Calculated properties

O$_{6}$SSb$_{2}$ (P2$_{1}$2$_{1}$2, No. 18) / r2SCAN+rVV10 / specific heat c$_{v}$ at 298 K: 0.424 J/(g K)
NaO$_{8}$Pa$_{2}$U (F222, No. 22) / r²SCAN / U-projected spin moment magnitude from a calculation with spin-orbit coupling: 0.78 Bohr magnetons / total spin moment M$_{spin}$ with spin–orbit coupling (SOC): 0.90 μB per formula unit
kesterite Cu$_{2}$S$_{4}$SnZn, pressure: 4 GPa / GGA-PBEsol / cell volume per atom: 18.6 Å³/atom [measured: Cu2S4SnZn (I-4) at ambient pressure: volume 20.02 Å³/atom (293 K, diffraction)]
GaInO$_{6}$Zn$_{3}$ (R3m, No. 160), point defect $\mathrm{In_{Zn}}$, 3a site (0, 0, 0.52), most favorable growth conditions for the defect / r2SCAN with HSE06 band edges (remark: further charges may be stable) / defect formation energy with E$_{F}$ halfway between the VBM and CBM: -0.99 eV
Ba$_{2}$Mn$_{2}$OSb$_{2}$ (P6$_{3}$/mmc, No. 194), evaluated at temperature T = 600 K / r2SCAN+rVV10 / cutoff frequency for 50% of the phonon heat transport: 52 cm⁻¹ / cutoff frequency for 90% of the phonon heat transport: 90 cm⁻¹
BaIn$_{2}$Te$_{4}$ (Cccm, No. 66) / HSE06+SOC / relaxation-time-normalized electrical conductivity of the undoped crystal at 900 K: 0.00087 ×10¹⁸ per Ω m s
MgMoN$_{4}$Zn$_{2}$ (I$\bar{4}$2m, No. 121) / r²SCAN (remark: signs depend on the cell's orientation) / bare electronic contribution to r$_{63}$: 2.54 pm/V / bare electronic contribution to r$_{41}$: 2.18 pm/V
Sr2Cu3P4 (Ibam) / r²SCAN / V$_{zz}$(Sr): -1.62 ×10²¹ V/m² / asymmetry parameter of the electric field gradient at Sr: 0.36 / Sr quadrupolar coupling magnitude: 11.9 MHz / highest-frequency Sr NQR line: 1.97 MHz
Ba3Sr9Al4O16F4 (P422) / r²SCAN (remark: signs depend on the cell's orientation) / ionic part of the EO coefficient r$_{41}$: -0.24 pm/V
Nb2MnB4 (Immm), double counting: fixed, bands: r2scan, kelvin: 600 / r2SCAN+DMFT at 600 K with a fixed double counting, paramagnetic / DMFT gap in the paramagnetic phase: 0.0 eV / local magnetic moment at long times in dynamical mean-field theory: 1.75 Bohr magnetons / DMFT local moment μ$_{loc}$ (instantaneous): 2.52 Bohr magnetons
Sr$_{4}$As$_{2}$O(001)/NaF(100) junction / r2SCAN+rVV10 / interfacial work of separation: 0.46 J/m^2 / shortest film–substrate distance: 2.53 Å / interface dipole potential: 1.03 eV
Li2LaCeF8 (I-4, No. 82) / r2SCAN+U / electron occupation of the 5d subshell per lanthanum atom: 0.9 / lanthanum 5d band centre (filled states only, valence band top at zero): -6.22 eV / electron occupation of the 4f subshell per lanthanum atom: 0.2 / lanthanum 4f band centre (filled states only, valence band top at zero): -5.46 eV / electron occupation of the 5d subshell per cerium atom: 0.9 / cerium 5d band centre (filled states only, valence band top at zero): -6.23 eV
Ti2MoFe (P4/mmm) / r2SCAN+SOC / iron orbital moment m$_{orb}$ for S ∥ a: 0.050 Bohr magnetons
Rh$_{2}$SnZr (Pmmn, No. 59) / r²SCAN / electron occupation of the 5p subshell per tin atom: 2.8 / band center ε_5p − E$_{F}$ of occupied Sn states: -4.02 eV
C$_{2}$SbSeZr$_{4}$ (P$\bar{6}$m2, No. 187) / PBEsol+SOC / phonon energy ħω below which 50% of the resistivity ρ(77 K) arises: 12 meV
Sn$_{18.9}$Zn$_{8}$Zr$_{4.9}$W$_{3.1}$O$_{65}$ glass / r2SCAN+rVV10 (remark: a learned potential made the glass) / harmonic vibrational heat capacity per unit mass at 100 K: 0.168 J/(g K) / harmonic vibrational heat capacity per unit mass at 150 K: 0.248 J/(g K) / harmonic vibrational heat capacity per unit mass at 200 K: 0.310 J/(g K) / harmonic vibrational heat capacity per unit mass at 250 K: 0.357 J/(g K) / harmonic vibrational heat capacity per unit mass at room temperature: 0.391 J/(g K) / harmonic vibrational heat capacity per unit mass at 400 K: 0.435 J/(g K)
GdDyZn2As2O2 (P4mm) / r²SCAN / effective mass of holes in the a–b plane: 0.29 m₀ / effective mass of holes in the c direction: 1.9 m₀
Nb$_{3}$Ru$_{4}$Sn (Pmma, No. 51) / r²SCAN / Nb 4d PDOS at E$_{F}$ (states/eV/Nb atom): 1.01 / Ru 4d PDOS at E$_{F}$ (states/eV/Ru atom): 0.78 / Sn 5s PDOS at E$_{F}$ (states/eV/Sn atom): 0.025 / Sn 5p PDOS at E$_{F}$ (states/eV/Sn atom): 0.14
As$_{4}$Hf$_{2}$Ni$_{4}$Zr (Pm, No. 6) / r²SCAN / electron occupation of the 4s subshell per arsenic atom: 1.5 / band center ε_4s − E$_{F}$ of occupied As states: -12.34 eV / electron occupation of the 4p subshell per arsenic atom: 3.8 / band center ε_4p − E$_{F}$ of occupied As states: -4.53 eV
Cs$_{4}$P$_{2}$Zn (R$\bar{3}$m, No. 166), biaxially strained by -1.6% in the (0001) plane / r²SCAN / lowest zone-center optical phonon frequency (negative if imaginary): 35.28 cm⁻¹ / mean high-frequency relative permittivity: 4.659 / mean long-wavelength refractive index: 2.158
Ag$_{2}$O$_{4}$W (Pnnm, No. 58) / HSE / net magnetization: 0.00 μB/atom
BaSrMgAsP (Cmc21), electrons / HSE06+SOC / highest power factor normalised by the relaxation time at 600 K with a Seebeck coefficient of magnitude no less than 100 microvolts per K: 9.8 ×10¹⁰ W/(m K² s) / highest power factor normalised by the relaxation time at 900 K with a Seebeck coefficient of magnitude no less than 100 microvolts per K: 19 ×10¹⁰ W/(m K² s)
Cd$_{2}$HgMgSe$_{4}$ (I$\bar{4}$2m, No. 121), electrons in the conduction band / HSE06+SOC / Seebeck coefficient (1e+18 cm⁻³ doping, 900 K): -383 μV/K / Seebeck coefficient (1e+19 cm⁻³ doping, 900 K): -196 μV/K / Seebeck coefficient (1e+20 cm⁻³ doping, 900 K): -68 μV/K
V2O5 (Pnma), F on O's site, site 4c at 0.29 0.25 0.88 / r2SCAN+rVV10 with HSE06 band edges / number of unpaired electrons in the +1 charge state: 0.00 / number of unpaired electrons in the 0 charge state: 1